Simulation summary

PET-OMAD-S (machine-learned potential) gives B1 sodium iodide a volume of 33 Å³ per atom. When it is measured, the volume is 33.90 Å³/atom (diffraction).
HSE06, with the vacuum from r2SCAN gives the (001) facet of CaN$_2$Ti (No. 59) (against: water) a surface ionisation energy by HSE06 of 3.44 eV and a surface electron affinity by HSE06 of 1.60 eV.
r2SCAN+rVV10 predicts that As$_3$NaO$_{12}$Sn$_2$ (No. 148) has a calculated band gap of 3.5 eV.
r2SCAN gives Al$_4$Pt$_4$Y (No. 129) a density of 10.86 g/cm³, a cohesive energy of 5.70 eV/atom and a states at Fermi level of 0.488 per eV per atom.
r2SCAN gives CrNiSe$_2$ (No. 164) a net moment of 0.5 μB per atom.
r2SCAN predicts that Ga-doped Ge (10^19.88 cm⁻³) grown at 800 °C (remark: an upper limit) has a log10 of the compensating charge per cm³ of 12.
r2SCAN+rVV10 predicts that Hf$_7$N$_2$O$_{11}$ (No. 1) has a density of 10.63 g/cm³, an energy above competing phases of 46 meV/atom and a cohesive energy of 7.87 eV/atom.
PBEsol gives Si$_4$VW (No. 123) a bulk modulus of 209 GPa.
r2SCAN+D4 predicts that SeS$_2$ (selenium disulfide) (No. 164) has an energy of formation of 0.3 eV per atom.
r2SCAN+rVV10 gives CoMnS$_2$ (No. 122) a calculated least direct gap of 0.89 eV.
r2SCAN gives N$_2$NaNb (No. 166) a density of 5.032 g/cm³, a mean distance to the nearest neighbour of 2.204 Å, a lattice constant a of 3.125 Å, a lattice constant c of 16.85 Å and a mean distance from the Nb site to its 6 nearest neighbours of 2.109 Å. Measurements on N2NaNb (R-3m) find a = 3.144, c = 16.942 Å (single crystal, single-crystal diffraction).
G0W0 from r2SCAN predicts that matlockite-type barium fluorobromide has a least direct gap by G0W0 from r2SCAN of 7.78 eV and an excess of the least direct gap over the band gap by G0W0 from r2SCAN of 0.00 eV. When BaBrF (P4/nmm) is measured, the optical gap is 7.6 eV (excitation spectrum threshold).